Simulation summary

hexagonal LuHCl2 (P63/mmc) by HSE06 => mean atomic volume 21.3 A^3/atom
rhombohedral NaSbSe2 (R-3m) by r²SCAN => mean atomic volume 25.8 A^3/atom
B1 sodium bromide by r2SCAN+rVV10 => mean atomic volume 25.5 A^3/atom; vs experiment: volume = 26.65 Å³/atom (305 K, diffraction)
NiCr2Se2S2 (C2/m) by r²SCAN => mean atomic volume 17.6 A^3/atom
trigonal CuNi4LaH6 (P3m1) by r²SCAN => mean atomic volume 8.7 A^3/atom
tetragonal WSiC2 (P-4m2) by PBEsol => mean atomic volume 11.6 A^3/atom
tetragonal Al2InNAs2 (I-4m2) by PET-OMAD-S (machine-learned potential) => mean atomic volume 19.1 A^3/atom
gamma-anhydrous calcium sulfate (P6222) by r²SCAN => mean atomic volume 14.8 A^3/atom; vs experiment: volume = 14.72 Å³/atom (diffraction)
CrSi2-type Al2W by r²SCAN => mean atomic volume 15.2 A^3/atom
NaMgSeCl (Pmc21) by r²SCAN => mean atomic volume 27.7 A^3/atom
orthorhombic WVO4 (Cmmm) by r2SCAN+U => mean atomic volume 10.9 A^3/atom
YAl2AsSe6 (P1) by r²SCAN => mean atomic volume 27.4 A^3/atom